First-principles data

| formula | symmetry | case | method | cell volume per atom [Å3/atom] | experiment |
|---|---|---|---|---|---|
| Ti5Pt4NiGe5 | R3m | at 3 GPa | PET-OMat-S (machine-learned potential) | 17 | - |
| alpha-rhombohedral boron | - | ε_biax = -2.4% in the (0001) plane | OFR2 | 7 | unstrained B (R-3m): volume = 7.32 Å³/atom (diffraction) |